formula, symmetry, system, method, remark, result, measured
BaGaSnH, P3m1, at 300 K, r²SCAN, -, phononic part of the thermal conductivity 7.4 W/mK; κL (isotopically pure) 7.6 W/mK; lattice thermal conductivity at a grain size of 100 nm 5.2 W/mK; thermal diffusivity α (lattice only) 5.4 mm²/s; CV 1.36 MJ/(m³ K); heat-capacity-weighted mean anharmonic linewidth relative to frequency (%) 0.80, -
VCr2CdO6, R3, "R3 chemical order, 75% hetero-pairs", GGA-PBEsol, -, calculated band gap 0.00 eV, -
AuIn2(111) contact to monolayer MoTe2, -, -, r2SCAN+rVV10 with HSE06 band edges, "this method failed a lab check: a barrier's change between two contacts, against spectra", n-type barrier height 0.539 eV; p-type barrier height 0.837 eV, -
Zn8AgMg3, R3m, -, r²SCAN, -, dNN(Zn–Zn) 2.55 Å; minimum magnesium–zinc bond distance d_min 2.95 Å; minimum silver–zinc bond distance d_min 2.98 Å, -
C14H9Cl3N2OS, P-1, -, r2SCAN+rVV10, -, effective mass of electrons at an angle of 12° to the crystallographic a axis 7.0 m_e; electron effective mass at 16° from the normal to the ac plane 36 m_e, -
Rb2P2S6, Immm, -, r2SCAN+rVV10, -, average net Bader charge per Rb atom 0.84 e; average net Bader charge per P atom 1.74 e; average net Bader charge per S atom -0.86 e, -
TiZrSi2O8, Cm, "Nb(Ti), substituted fraction x = 1/4", optB88-vdW, "doubtful: the moment doesn't fit the electron count, so bands are partly filled on this k-mesh", net spin magnetisation per cell 0.848 μ_B; maximum local spin moment 0.402 μ_B, -
SnGaCu, P4/nmm, -, DFT-LDA, -, V/N 18.3 Å^3/atom, -
potassium germyl, P21/m, V(H), DD-RSH-CAM, "From another starting structure this defect rearranged the whole cell, so a lower form exists, its energies are upper limits, and its levels may be wrong", (+/0) CTL above the VBM 1.48 eV; (+/0) CTL below the CBM 2.64 eV; (0/-) CTL above the VBM 2.91 eV; (0/-) CTL below the CBM 1.21 eV, -
Ga2SnSe4, Cccm, -, r2SCAN+rVV10, -, number of electrons in occupied 4p states per Se atom 4.5; occupied Se 4p band centre relative to the VBM -2.52 eV, -
RuTlCl6, C2/c, -, r2SCAN+rVV10 shifted to the HSE06 gap, -, calculated E_onset − Eg 0.02 eV; photon energy at which the direct absorption coefficient reaches 10 μm⁻¹ 0.85 eV; 589 nm absorption coefficient due to k-conserving transitions 25 per μm; theoretical maximum power conversion efficiency of a 0.5 μm thick solar cell from direct absorption 20.5 %, -
strontium metaborate, Cccm, -, r²SCAN, -, min. optical phonon freq. at Γ (imag. as negative) 35.07 1/cm; direction-averaged optical dielectric constant 2.752; directionally averaged long-wavelength refractive index 1.659, "SrB2O4 (Pbcn): refractive index 1.65 (powder, at 589 nm, middle principal value, grain immersion)"